DFT results

compound  space group  system  method  average volume per atom [Å3/atom]  expt.
PbZr3O4F6  Fm-3m, no. 225  -  r2SCAN  11.7  -
HfZrZn6  P-6m2, no. 187  -  r2SCAN  15.8  -
FeGa2  Pmmm, no. 47  -  PBEsol  14.8  -
RhPdZnBi  Cmcm, no. 63  -  PBEsol  16.8  -
Ba4PSe2Br  P2/m, no. 10  -  r2SCAN+rVV10  36.2  -
wurtzite GaN  P63mc  -  r2SCAN  11.4  volume 11.52 Å³/atom (diffraction)
Ga6AlAs6Sb  R3m, no. 160  -  PBEsol  23.6  -
C8H12N2O4  P-1  -  r2SCAN+rVV10  8.8  -
Ba2Ni2In  R-3m, no. 166  at 1 gigapascals  PBEsol  30.5  -
Cs3LaDy2Se6  C2/m  -  r2SCAN+rVV10  33.1  -
BiCu3S4  Pmn2_1, no. 31  -  r2SCAN  20.2  -
BeZn3Te3S  R3m, no. 160  -  r2SCAN  24.6  -